Computed values

Q: What does PBEsol+DMFT at 600 K with a fixed double counting give for SmRh2Ge2 in I4/mmm (remark: 4f levels left out)?
A: The magnetic-ion character at the poorer band edge in DMFT, set to 0 if gapless or if a wide band determines the gap is 0.00 %.

Task: estimate the PET-MAD-S 1.6 (machine-learned potential) result for CV2 in P-3m1 (under uniaxial strain of -2.4% in the [0001] direction).
Answer: strain energy per atom 7.882 meV atom⁻¹ and axial stress under uniaxial loading (tensile positive) -10.05 GPa

Task: estimate the HSE result for the H interstitial in diamond cubic elemental silicon.
Answer: total magnetization for charge state q = +1 0 μ_B and total magnetization for charge state q = -1 0 μ_B

Q: What does r2SCAN+rVV10 give for InCoI3 in C2/m (lattice parameters set to InMnI3 values)?
A: The total magnetic moment per atom is 0.60 μB/atom.

Q: What does r²SCAN give for TiNiGe in Pnma?
A: The formation energy from the elements is -0.70 eV per atom.

Q: What does r²SCAN give for TiCuAl in P-62m?
A: The avg. Bader vol. (Ti) is 11.4 Å3, the avg. Bader vol. (Cu) is 20.7 Å3 and the avg. Bader vol. (Al) is 11.2 Å3.

Task: estimate the rVV10 result for a 2D sheet of TiNbSe in P4/nmm (layer count 2).
Answer: cleavage energy 0.58 J m-2

Q: What does r²SCAN give for In2B2PAs3 in Cm ((010)-plane biaxial strain: +0.75%)?
A: The strain energy per atom is 1.262 meV atom⁻¹ and the average of the two in-plane principal stresses (tension taken as positive) is 1.425 GPa.

Q: What does r2SCAN+U give for NiCoF4 in Cmmm (at 300 kelvin)?
A: The phonon thermal conductivity (κ_ph) is 13 W/(m·K), the lattice contribution to thermal conductivity in the isotopically pure limit is 13 W/(m·K), the lattice thermal conductivity κ_L for 100 nm grains is 9.6 W/(m·K), the thermal diffusivity α (lattice only) is 4.2 mm²/s, the isochoric heat capacity Cv is 3.07 MJ/(m³ K) and the heat-capacity-weighted anharmonic phonon linewidth as a percentage of frequency is 1.8.

Task: estimate the r2SCAN with HSE06 band edges result for interstitial Mg in MgSnO3 in R3c (remark: further charges may be stable).
Answer: (2+/+) CTL above the VBM 3.98 eV, (2+/+) CTL below the CBM 0.16 eV, (+/0) CTL above the VBM 4.10 eV and (+/0) CTL below the CBM 0.04 eV

Task: estimate the r2SCAN+SOC result for Ta2Fe in I4/mmm.
Answer: spin magnetization 0.19 T

Task: estimate the r²SCAN result for MnFeB2 in P21/m.
Answer: total magnetic moment per atom 1.04 μB/atom
When MnFeB2 (alloy, Pnma) is measured, the saturation moment per atom is 0.6816 μB (magnetometry).

Q: What does r2SCAN+U+rVV10 give for Mn3Sn5Br16 in Cm?
A: The magnetization is 0.075 T.

Q: What does SevenNet-l3i5 (machine-learned potential) give for MgGdPtGe2 in I-4m2?
A: The lowest zone-center optical phonon frequency (negative if imaginary) is 51.69 cm-1.

Task: estimate the r2SCAN+rVV10 result for BaMgF4(010) on a cubic HfO2(110) substrate.
Answer: work of separation per unit area 0.960 J m-2, minimum interfacial distance 2.20 Å and interface dipole -0.292 eV

Q: What does r2SCAN with HSE06 band edges give for interstitial O in Mg3V2O8 in R-3m?
A: The zero-phonon line (ZPL) for electron capture at q = +1 is 3.27 eV, the reorganisation energy λ for electron capture by a centre of charge +1 is 0.96 eV, the mean phonon energy of the q → q − 1 electron-capture transition with q = +1 is 82 meV, the classical barrier for nonradiative electron capture in the +1 charge state is 1.39 eV, the PL band maximum ħω_max for radiative capture of a CBM electron in charge state +1 is 2.31 eV and the PL FWHM (300 K, electron capture, initial charge +1) is 0.69 eV.

Task: estimate the r2SCAN+rVV10 result for amorphous Ta79Si12La9 oxide (remark: a learned potential made the glass).
Answer: mass density (ρ) 6.81 g cm⁻³

Q: What does r2SCAN+rVV10 with HSE06 band edges give for WTeSe/PbFI bilayer?
A: The conduction band offset E_c(top layer) − E_c(bottom layer) is 0.293 eV.

Q: What does r²SCAN give for LaAu4Al8Ge in I4/mmm?
A: The avg. Bader vol. (La) is 22.2 Å3, the avg. Bader vol. (Au) is 37.1 Å3, the avg. Bader vol. (Al) is 8.2 Å3 and the avg. Bader vol. (Ge) is 28.4 Å3.

Q: What does r²SCAN give for AgSiF6 in P-1?
A: The energy above hull (E_hull) is 4 meV atom⁻¹, the crystal binding energy relative to isolated atoms is 4.21 eV per atom and the calculated density is 4.30 g cm⁻³.

Q: What does r²SCAN give for Mg3ZrRh4 in R-3m?
A: The Zr 4d projected DOS at the Fermi level (states/eV per Zr atom) is 0.32 and the Rh 4d projected DOS at the Fermi level (states/eV per Rh atom) is 0.45.

Task: estimate the Boltzmann equation in the hybrid HSE06, with Hg's mass set to 24.3 result for Mg3HgTe4 in P-43m (temperature: 300, mass of: Hg, mass: 24.3).
Answer: average κ_L at room temperature (HSE06 BTE, one element's mass modified) 8.66 W/(m·K), largest eigenvalue of the κ_l tensor at room temperature (Peierls–Boltzmann equation, HSE06, mass of one species rescaled) 8.66 W/(m·K), phonon thermal conductivity κ_ph in the lowest-κ direction at room temperature, from the Boltzmann equation with the HSE06 hybrid functional and a modified mass for one element 8.66 W/(m·K), lattice thermal conductivity anisotropy ratio κ_max/κ_min at room temperature (BTE, HSE06, one element's mass changed) 1.00, isotopically pure κ_lat at room temperature (orientational average, phonon BTE, HSE06, mass substitution on one element) 8.85 W/(m·K) and average fractional linewidth Γ/ω at room temperature from the HSE06 phonon BTE with a fictitious mass for one atomic species 2.20 %

Q: What does r2SCAN+rVV10 give for amorphous Al–Ti–Hf–O (18.6 at.% Al, 13.1 at.% Ti, 4.7 at.% Hf and 63.6 at.% O) (remark: a learned potential made the glass)?
A: The mass density (ρ) is 4.401 g cm⁻³, the elastic modulus is 135.421 GPa, the average cation coordination number is 5.255, the mean bond length is 1.909 Å and the formation energy per atom is -3.310 eV per atom.

Q: What does r2SCAN+rVV10 give for the Sc5Te4(310) surface in I4/m (terminated by Te over Sc, Te and Sc)?
A: The scalar surface stress ½ Tr f (positive if tensile) is 0.2 N/m.